Computed values

| Formula | Symmetry | System | Theory | Remark | Result | experiment |
|---|---|---|---|---|---|---|
| Cs2NiH4 | I4/mmm | (100) surface, 15.2 Å film | HSEsol | - | calculated direct gap E_g,dir 2.652 eV | - |
| cubic perovskite CsHgCl3 | - | - | HSE06 hybrid DFT | doubtful | calculated direct gap E_g,dir 1.879 eV | - |
| Rb2CdTiO4 | #82 | - | HSE06 hybrid DFT | - | calculated direct gap E_g,dir 4.732 eV; G_Hill 14.75 GPa; Young's modulus (Voigt–Reuss–Hill average) 39.96 GPa; stiffness matrix element C11 95.47 GPa; stiffness matrix element C12 29.56 GPa; stiffness matrix element C13 43.43 GPa | - |
| RbCdBiI6 | #149 | under 1.5 GPa pressure | DFT-LDA | - | calculated direct gap E_g,dir 2.380 eV | - |
| MgCd3S3Se | #156 | - | mTASK | - | calculated direct gap E_g,dir 2.910 eV | - |
| ordered Mg0.25Zn0.75O | #215 | under 8 GPa pressure | TASK | - | calculated direct gap E_g,dir 2.821 eV | Mg0.25Zn0.75O (alloy, P63mc): band gap 3.83 eV (film, optical absorption) |
| CuGa3P2S2 | #115 | - | HSE12 | - | calculated direct gap E_g,dir 2.342 eV | - |
| ordered Ba0.25Sr0.75Te | #221 | - | HSE06 hybrid DFT | - | calculated direct gap E_g,dir 2.433 eV | - |